First-principles data

As measured, BaSnO3 (Pm-3m) has a band gap of 3.15 eV (powder, diffuse reflectance).
Task: estimate the HSE06 hybrid DFT result for cubic barium stannate.
Answer: theoretical largest gap near E_F 2.616 eV and theoretical occupied-unoccupied gap 2.616 eV

Q: What does DFT (PBEsol) give for cubic Ba2FeSbO6 in Fm-3m (remark: not the ground state; without LO-TO splitting)?
A: The top zone-centre optical mode is 675 1/cm.

Task: estimate the HSE06 hybrid DFT result for cubic AuAsF6 in Ia-3.
Answer: ε_∞ 2.46, index of refraction 1.57, n_max − n_min 0.000, below-gap reflectance 0.049 and optical polarizability 8.40 Å³ per formula unit

Task: estimate the r2SCAN+rVV10 with HSE06 band edges result for N on O's site in PrOBr in P4/nmm (in the growth that favours it most).
Answer: defect formation energy ΔH_D,q (q = +2, E_F = E_V) -1.32 eV, defect formation energy ΔH_D,q (q = +1, E_F = E_V) 0.41 eV and defect formation energy ΔH_D,q (q = -1, E_F = E_V) 3.44 eV

Experiment gives In2Te (phase not stated) a density of 6.47 g/cm³.
Task: estimate the r2SCAN+rVV10 result for In2Te in P-3m1.
Answer: G-modulus 17.6 GPa, elastic modulus 44.5 GPa, ν 0.26, theoretical density 6.56 g/cm³, modulus of hydrostatic compression 29.9 GPa and universal anisotropy factor A_U 3.9

Q: What does DFT (PBEsol) give for BiNbO4 in C2/c?
A: The m_e* is 1.11 m_0.

Q: What does r2SCAN+rVV10 give for triclinic C9H17NO2 in P-1?
A: The energy offset between the first and second valence bands is 0.00 eV.

Task: estimate the r2SCAN+rVV10 result for TiH2 (101) [I4/mmm] on top of MgTe (11-20) [P6_3mc] (remark: this method failed a lab check: work of separation).
Answer: interface separation energy 0.54 J/m²

Q: What does r2SCAN meta-GGA give for NASICON-type calcium titanium phosphate?
A: The strongest infrared line wavenumber is 963 1/cm, the highest infrared intensity among the vibrational modes is 9979 km/mol, the summed IR intensity ΣI_IR is 54687 km/mol and the highest polar LO phonon frequency is 1239 1/cm.

Q: What does r2SCAN meta-GGA give for orthorhombic YbIrSi in Pnma?
A: The theoretical E_g (with SOC) is 0.00 eV.

Q: What does HSE06 hybrid DFT give for triclinic C12H8CdN8S2 in P-1?
A: The theoretical monolayer band gap is 3.60 eV.

Q: What does DFT (PBE) give for orthorhombic Fe7C3 in Pnma?
A: The spin moment per Fe atom is 1.86 μ_B.

Task: estimate the r2SCAN+rVV10 result for triclinic C15H5NO9Ru3S in P-1.
Answer: convex hull distance ΔE_hull 247 meV atom⁻¹, cohesive energy E_c 5.76 eV atom⁻¹ and theoretical density 2.34 g/cm³

Q: What does optB88-vdW give for PtPd2In in P4/mmm?
A: The V/N is 16.7 Å³/atom.

Q: What does r2SCAN+U give for Cs5LiFe2F12 in R-3m?
A: The Li-site V_zz is 0.083 ×10²¹ V/m², the electric field gradient asymmetry η at the lithium nucleus is 0.00, the Li quadrupolar coupling constant C_Q (absolute value) is 0.081 MHz, the highest Li NQR frequency is 0.040 MHz, the Fe-site V_zz is -0.31 ×10²¹ V/m² and the electric field gradient asymmetry η at the iron nucleus is 0.00.

Q: What does B3PW91 give for Tl2GeCl5Br in I4mm?
A: The V/N is 29.2 Å³/atom.

Task: estimate the r2SCAN+U result for monoclinic SrCaMnGaO5 in C2.
Answer: square root of the a-axis mean-square displacement of Mn at 298 K 0.089 Å, √⟨u_b²⟩ of Mn at 298 K 0.054 Å, Mn c-axis RMS displacement at 298 K 0.054 Å, square root of the a-axis mean-square displacement of Ga at 298 K 0.064 Å, √⟨u_b²⟩ of Ga at 298 K 0.073 Å and Ga c-axis RMS displacement at 298 K 0.073 Å

Q: What does HSE06 hybrid DFT give for trigonal CoPdTeO6 in P-31c?
A: The theoretical smallest valence-to-conduction band separation at the same k-point is 2.99 eV and the theoretical E_g (with SOC) is 2.93 eV.

Q: What does r2SCAN meta-GGA give for cubic TaVFe4 in F-43m?
A: The G-modulus is 92 GPa and the elastic modulus is 230 GPa.

Q: What does r2SCAN meta-GGA give for monoclinic LiCa2IO6 in P2_1/c?
A: The theoretical smallest valence-to-conduction band separation at the same k-point is 4.03 eV and the theoretical E_g (with SOC) is 3.86 eV.

Q: What does r2SCAN meta-GGA give for orthorhombic LiCuZnHfS4 in P222 (ε_[010] = -2%, uniaxial)?
A: The V/N is 20.2 Å³/atom.

Task: estimate the r2SCAN meta-GGA result for hexagonal HfOsAs in P-62m.
Answer: avg. Bader charge (Hf) 1.68 e, avg. Bader charge (Os) -0.82 e and avg. Bader charge (As) -0.85 e

Q: What does r2SCAN+rVV10 give for triclinic C2H8N8O6 in P-1?
A: The electron DOS mass m_de is 15 m_0, the N_c at 300 K is 1.5e+21 cm^-3, the energy difference between the first and second conduction bands is 0.04 eV, the effective mass (holes) is 2.3 m_0, the valence band DOS mass is 2.8 m_0 and the VB effective density of states at 300 K is 1.2e+20 cm^-3.

Task: estimate the r2SCAN meta-GGA result for orthorhombic La3Mg2Ag3In in Amm2.
Answer: ρλ figure of merit along the worst transport axis 27.4 ×10⁻¹⁶ Ω m²

Task: estimate the EV93 result for tetragonal TiRhCoTl in I-4m2 (cell parameters taken from TiRhCoCd).
Answer: net magnetic moment μ 0.26 μB per atom

Q: What does DFT (PBEsol) give for LaMnSbO6 in P312 (at 3 GPa)?
A: The lattice parameter a is 5.100 Å, the lattice parameter c is 5.123 Å, the theoretical density is 5.922 g/cm³, the mean distance to the closest neighbouring atom is 1.961 Å, the shortest center-to-vertex distance in the Mn coordination polyhedron is 1.893 Å and the longest Mn–neighbour distance in the first coordination sphere is 1.893 Å.

Task: estimate the r2SCAN meta-GGA result for the (10-14) facet of rhombohedral TiCrC2 in R-3m.
Answer: E_vac − E_F 4.28 eV

Q: What does r2SCAN meta-GGA give for tetragonal Mg2Ir5B2P in P4/mbm?
A: The mean ε2 over 800–2500 nm (interband only, no Drude term) is 20.

Task: estimate the HSE06 hybrid DFT result for orthorhombic Se2Br in Pnma.
Answer: theoretical smallest valence-to-conduction band separation at the same k-point 1.31 eV

Task: estimate the r2SCAN+U result for orthorhombic MnV2O5 in Cmcm (at a temperature of 600 K).
Answer: upper cut-off frequency enclosing 50% of the integrated spectral thermal conductivity κ(ω) 79 1/cm and upper cut-off frequency enclosing 90% of the integrated spectral thermal conductivity κ(ω) 253 1/cm

Task: estimate the r2SCAN meta-GGA result for rhombohedral Ca2Ni16Zn in R3m.
Answer: mean Bader atomic volume of calcium 12.1 Å3, mean Bader atomic volume of nickel 12.6 Å3 and mean Bader atomic volume of zinc 11.4 Å3

Q: What does r2SCAN meta-GGA give for tetragonal Sr2CaZn2 in I4/mmm?
A: The V/N is 32.0 Å³/atom.